Computed values

* monoclinic Sr5Ti2N6 [C2/c], Li on the Sr site, at (0.04, 0.24, 0.0), Wyckoff 8f: r2SCAN with HSE06 band edges (remark: further charges may be stable) unpaired electrons (charge 0) 1, unpaired electrons (charge -1) 0.00
* tetragonal K4AsBr [I41/amd]: r2SCAN+rVV10 quadrupole coupling size (As) 14.8 MHz, highest NQR line (As) 7.39 MHz, field gradient Vzz (Br) 0.50 ×10²¹ V/m², field gradient's asymmetry (Br) 0.00, quadrupole coupling size (Br) 3.73 MHz, highest NQR line (Br) 1.86 MHz
* monoclinic Zn(H2PO2)2·H2O [P21/c]: r2SCAN volume 10 Å³ per atom [experimental value: volume 10.27 Å³/atom (diffraction)]
* cubic CuMnCr4S8 [F-43m], at 600 kelvin: r2SCAN (remark: metallic, and in good metals electrons carry most of the heat; the lattice part leaves out scattering by electrons, so may be too high) lattice thermal conductivity 6.3 W/(m K), isotopically pure lattice thermal conductivity 6.3 W/(m K), lattice thermal conductivity in 100 nm grains 3.7 W/(m K), lattice thermal diffusivity 2.8 mm²/s, isochoric heat capacity 2.26 MJ/(m³ K), heat capacity weighted anharmonic linewidth percent of frequency 1.8
* alpha-MoO3: r2SCAN+D4 net moment 0.0 μB per atom
* monoclinic MnScN2 [C2/m]: r2SCAN shifted to the HSE06 gap refractive index at 589 nm (along b) 3.44, refractive index at 589 nm (at 39° from c) 3.45, refractive index at 589 nm (at 23° from a) 3.87
* In2Se3 [I41md]: r2SCAN and r2SCAN+rVV10 highest polar longitudinal frequency 255 cm-1
* CaCu4P3 [P4/mmm]: r2SCAN interband ε2 (0.5 eV) 33, interband ε2 (0.75 eV) 14, interband ε2 (1 eV) 7.3, interband ε2 (1.25 eV) 4.1, interband ε2 (1.5 eV) 5.9, interband ε2 (2 eV) 8.0
* thiourea (CH4N2S) phase VI, at 1 GPa: DD-r2SCANH calculated smallest direct gap 5.878 eV
* orthorhombic Sc2Ir2Ga [Immm]: r2SCAN colour CIELAB (L*) 71, colour CIELAB (a*) 5, colour CIELAB (b*) -2, colour CIELAB (C*) 5
* orthorhombic Tl2IF [Pnma]: r2SCAN+rVV10 volume 29 Å³ per atom
* TaSi2 (10-11) [P6422] on a GaF3 (01-12) [R-3c] substrate, fit 2: r2SCAN+rVV10 with HSE06 band edges (remark: this method failed a lab check: a barrier's change between two metals on one substrate) electron barrier 0.637 eV, hole barrier 7.13 eV
* cassiterite (SnO2), In on the Sn site paired with In on the Sn site: HSE06 binding energy (positive if they attract) (In_Sn(0) + In_Sn(+1) → In_Sn–In_Sn(+1)) 0.25 eV, binding energy (positive if they attract) (In_Sn(0) + In_Sn(0) → In_Sn–In_Sn(0)) 0.32 eV, binding energy (positive if they attract) (In_Sn(-1) + In_Sn(0) → In_Sn–In_Sn(-1)) 0.23 eV, binding energy (positive if they attract) (In_Sn(-1) + In_Sn(-1) → In_Sn–In_Sn(-2)) -0.39 eV
* Ag (111) [Fm-3m]/Te2O5 (001) [P21] stack: r2SCAN+rVV10 shortest distance across 2.29 Å, interface dipole -0.924 eV
* CaY3Mn4O12 [Pm], at 300 K: r2SCAN+U (remark: metallic, and in good metals electrons carry most of the heat; the lattice part leaves out scattering by electrons, so may be too high) lattice thermal conductivity within one 100 nm grain (a) 3.6 W/(m K), lattice thermal conductivity within one 100 nm grain (b) 4.2 W/(m K), lattice thermal conductivity within one 100 nm grain (c) 3.5 W/(m K)
* NbO(AsO4) [P4/n], As on Nb's site: r2SCAN with HSE06 band edges (remark: further charges may be stable) emission width at 300 K (electron capture at charge +1) 0.72 eV
* tetragonal Sr5Ge3 [I4/mcm], neutral Sr vacancy defect, Sr-rich chemical potential, lattice site 4c, frac. coords. [0, 0, 0]: r2SCAN unrelaxed formation energy 2.34 eV
* monoclinic TlEr3Te2 [C2/m]: r2SCAN+rVV10 energy of formation -1.2 eV per atom
* tetragonal ordered Hf0.5Zr0.5RhCuIn [P-4m2]: r2SCAN quadrupole coupling size (Cu) 1.44 MHz, highest NQR line (Cu) 0.816 MHz
* orthorhombic Y3Fe [Pnma]: r2SCAN resistivity times mean free path along worst axis 55.8 ×10⁻¹⁶ Ω m²
* tetragonal LiAlS2 [I-42d]: PET-OMAD-S (machine-learned potential) energy of formation -1.3 eV per atom
* orthorhombic Ca5ScAu6 [Cmmm]: r2SCAN plasma frequency 5.23 eV, rms Fermi velocity 6.11 ×10⁵ m/s, resistivity times mean free path 11.7 ×10⁻¹⁶ Ω m², lowest plasma frequency 4.81 eV, highest plasma frequency 5.53 eV, resistivity times mean free path along best axis 10.4 ×10⁻¹⁶ Ω m²
* VWMnCo9 [R3m]: r2SCAN states at Fermi level with spin-orbit coupling 0.76 per eV per atom, cohesive energy with spin-orbit coupling 4.68 eV/atom
* tetragonal Ac2Be2SiO7 [P-421m]: r2SCAN electrons per atom (filled shells, Ac 6d) 1.0, band centre from the valence band top (filled shells, Ac 6d) -2.64 eV, electrons per atom (filled shells, Ac 5f) 0.4, band centre from the valence band top (filled shells, Ac 5f) -2.26 eV, electrons per atom (filled shells, Si 3p) 0.9, band centre from the valence band top (filled shells, Si 3p) -4.62 eV
* Pd3Ag4 [Immm]: HSEsol density of states within about 0.2 eV of the Fermi level 0.230 states/eV per atom
* Mo2C [P-31m], at 300 K: r2SCAN (remark: metallic, and in good metals electrons carry most of the heat; the lattice part leaves out scattering by electrons, so may be too high) electronic thermal conductivity by Wiedemann Franz at 300 K 15 W/(m K), lattice thermal conductivity within one 100 nm grain (a) 10 W/(m K), lattice thermal conductivity within one 100 nm grain (b) 10 W/(m K), lattice thermal conductivity within one 100 nm grain (c) 9.0 W/(m K)
* orthorhombic La3AmO7 [Cmcm]: r2SCAN calculated band gap 0.9 eV
* Sr2CaMoO6 [P21/c], (001) surface, ending in O over 2 Sr, from the bulk band edges: r2SCAN surface electron affinity 2.0 eV
* tetragonal Li2RaSe2 [I4/mmm]: r2SCAN energy above hull 10 meV/atom, cohesive energy 3.68 eV/atom, density 5.47 g/cm³, formation energy with spin-orbit coupling -1.745 eV/atom
* ScNb4C4 [I4/m]: r2SCAN elastic constant (C16) 29.2 GPa
* monoclinic KLiPuCl5 [C2/c]: r2SCAN+rVV10 electron mass (along c) 8.5 m_e
* TlMgUCl6 [P-31c]: r2SCAN+U energy above hull 49 meV/atom, density 3.97 g/cm³